HISS run on Ge5C in P21, ε_[010] = +1.5%, uniaxial (remark: doubtful: it relaxed to a cell whose proportions differ from the given one's by over 8%) finished: cell volume per atom = 17.0 Å³ per atom
DFT (r2SCAN) run on Pt2GaSb in P-6m2 finished: electric field gradient (EFG) V_zz at gallium nuclei = 4.44 ×10²¹ V/m², asymmetry parameter η of the Ga EFG tensor = 0.00, magnitude of C_Q(Ga) = 18.4 MHz, frequency of the uppermost Ga NQR line = 9.18 MHz, electric field gradient (EFG) V_zz at antimony nuclei = 3.11 ×10²¹ V/m², asymmetry parameter η of the Sb EFG tensor = 0.00
DFT (r2SCAN) run on Ni6TaTi in P-6m2 finished: ratio of absorption cross-section to particle volume for a small sphere suspended in water at wavelengths of 400 to 700 nm = 7.6 μm²/μm³, ratio of absorption cross-section to particle volume for a small sphere suspended in water at wavelengths of 700 to 1350 nm = 2.3 μm²/μm³
DFT (r2SCAN) run on Ag5Mg5La2 in Pmmm finished: calculated density = 5.75 g/cm³, decomposition energy (negative if stable) = 7 meV atom⁻¹, cohesion energy = 2.80 eV/atom, electronic density of states at the Fermi level N(E_F) = 0.64 per eV per atom
DFT (r2SCAN) run on Mo3WO12 in P1 (remark: without LO-TO splitting) finished: highest-frequency Γ mode without LO–TO splitting = 1038 cm⁻¹
r²SCAN with spin–orbit coupling run on ZnCd2MgSe4 in I-4, p-type conduction finished: S (300 K, doping 1e+18 cm⁻³) = 530 uV/K, S (300 K, doping 1e+19 cm⁻³) = 334 uV/K, S (300 K, doping 1e+20 cm⁻³) = 155 uV/K, S (300 K, doping 1e+21 cm⁻³) = 53 uV/K
hybrid DFT (HSE06) run on rutile TiO2 in P42/mnm, Mg on Ti's site next to a vacancy of O (remark: sensitive to the host's soft mode; the host may rearrange around Mg_Ti–v_O(+2)) finished: E_b for Fermi level at the host's own trapped hole's level (isolated defects minus complex) = 0.63 eV
optB88-vdW run on purple plague (AuAl2) in Fm-3m finished: theoretical E_g = 0.00 eV [experiment: band gap 0 eV (a metal, no gap)]
DFT (r2SCAN) run on Ni6MgSb in Pmm2 finished: number of 3d electrons per nickel atom in filled states = 9.0, centroid of the occupied Ni 3d PDOS (E_F = 0) = -1.81 eV, number of 5s electrons per antimony atom in filled states = 1.6, centroid of the occupied Sb 5s PDOS (E_F = 0) = -11.07 eV, number of 5p electrons per antimony atom in filled states = 3.7, centroid of the occupied Sb 5p PDOS (E_F = 0) = -5.30 eV
r²SCAN+rVV10 run on C16H13CuIN2P in P-1 finished: H–C nearest-neighbor distance = 1.08 angstrom, N–C nearest-neighbor distance = 1.34 angstrom, nearest-neighbour spacing d(C–C) = 1.38 angstrom, C–P nearest-neighbor distance = 1.82 angstrom, N–Cu nearest-neighbor distance = 2.02 angstrom, Cu–I nearest-neighbor distance = 2.58 angstrom
r²SCAN+U+rVV10 run on CrCo2TlCl8 in R-3 finished: Co–Cl nearest-neighbor distance = 2.21 angstrom, Cr–Cl nearest-neighbor distance = 2.35 angstrom, Tl–Cl nearest-neighbor distance = 3.52 angstrom
r²SCAN+U+rVV10 run on NaNi2AlO6 in Cc finished: total magnetic moment per atom = 0.00 Bohr magnetons per atom
DFT (r2SCAN) run on GaAuCu2 in I-4m2 finished: Cu 3d projected DOS at the Fermi level (states/eV per Cu atom) = 0.11, Au 5d projected DOS at the Fermi level (states/eV per Au atom) = 0.090, Ga 4s projected DOS at the Fermi level (states/eV per Ga atom) = 0.11, Ga 4p projected DOS at the Fermi level (states/eV per Ga atom) = 0.44
r²SCAN+rVV10 run on ZnSnSb2 (110) [I-42d] grown on BaTiO3 (210) [P4mm] finished: work of interfacial separation = 0.77 J/m², minimum interfacial distance = 2.04 angstrom, interface dipole Δ = 1.36 eV
DFT (r2SCAN) run on NiRhPt2 in P4/mmm finished: CIE 1976 lightness = 89, a* = 1, color parameter b* = 1, C* (CIELAB color) = 2
PET-OMAD-S (machine-learned potential) run on GaV2C in P63/mmc, magnesium atom occupying a vanadium lattice site, 1-in-16 replacement finished: substitutional energy = 1.83 eV
r²SCAN+rVV10 run on amorphous C:H (39 at.% H, 1.654 g/cm3) (remark: a learned potential made the glass) finished: pressure P = 2.6 GPa
PET-OMAD-S+D3(BJ) (machine-learned potential) run on Na2KCsTe2 in P4mm finished: cell volume per atom = 34.3 Å³ per atom
DFT (r2SCAN) run on PtFe4 in R-3m finished: calculated density = 10.91 g/cm³, decomposition energy (negative if stable) = 8 meV atom⁻¹, cohesion energy = 5.03 eV/atom, electronic density of states at the Fermi level N(E_F) = 0.49 per eV per atom
r²SCAN+rVV10 shifted to the HSE06 gap run on CdBiCsTe3 in Cmcm finished: theoretical absorption threshold measured from the band-gap energy = 0.28 eV, direct absorption onset at α = 10 μm⁻¹ = 1.95 eV, theoretical maximum power conversion efficiency of a 0.5 μm thick solar cell from direct absorption = 24.1 %
HSE06 with spin–orbit coupling run on Ca3W2N6 in I4/mmm finished: intrinsic Seebeck coefficient at 300 K = -2 uV/K, intrinsic Seebeck coefficient at 600 K = -2 uV/K, intrinsic Seebeck coefficient at 900 K = -3 uV/K
SevenNet-0 (machine-learned potential) run on Ti5PbSi2 in I4/mcm finished: bulk modulus B_0 = 97 GPa
DFT (r2SCAN) run on (101)-oriented Pt3NiMg4 surface in I4/mmm, top layer half a layer of Ni, then Mg finished: isotropic surface stress f (tensile positive) = 1.4 N/m
DFT (r2SCAN) run on Be2GeSiP4 in I-4 finished: stiffness coefficient c16 = 0.3 GPa
DFT (r2SCAN) run on Sr2SbO2Se2 in C2/m, antimony-121 Mössbauer spectra finished: isomeric shift of Sb referred to InSb = -2.88 mm/s, e²qQ for Sb = 5.54 mm/s, electric field gradient (EFG) V_zz at antimony nuclei = -12.6 ×10²¹ V/m², asymmetry parameter η of the Sb EFG tensor = 0.26
DFT (r2SCAN) run on χ-Co3W finished: number of 5d electrons per tungsten atom in filled states = 5.1, centroid of the occupied W 5d PDOS (E_F = 0) = -3.44 eV, number of 3d electrons per cobalt atom in filled states = 7.8, centroid of the occupied Co 3d PDOS (E_F = 0) = -2.31 eV
a photodiode's simulation (drift-diffusion, with HSE06's gap and AMSET on r²SCAN's bands) run on Cu2SrO2 in I41/amd finished: photodetector bandwidth = 0.81 GHz, product of 3 dB bandwidth and QE = 0.81 GHz, saturation photocurrent density = 76.3 A/cm², quantum efficiency at a wavelength of 248 nm = 100 %
DFT (r2SCAN) run on Mo2CrTa3 in P4/mmm, fixed Ta3WMo2 cell finished: lowest q = 0 optical phonon frequency ν_opt (minus sign if imaginary) = 57.33 cm⁻¹
DFT (r2SCAN) run on Nb4O5 in Cmmm finished: rigidity modulus = 116 GPa, Young's modulus E = 297 GPa
r²SCAN+rVV10 run on Ir (111) on a molybdite-type MoO3 (100) substrate finished: interlayer distance at the interface = 2.03 angstrom
hybrid DFT (HSE06) run on beta-silicon nitride, hafnium atom occupying a silicon lattice site paired with a boron atom occupying a silicon lattice site finished: total magnetisation (charge state 0) = 1 Bohr magnetons, total magnetisation (charge state -1) = 0 Bohr magnetons
PET-OMat (a learned potential that was trained on PBE), at its own relaxed structure and not DFT's run on D022 Pt3V finished: formation energy from the elements = -0.46 eV/atom [experiment: formation enthalpy -110 kJ/mol (direct synthesis calorimetry at 1473 K)]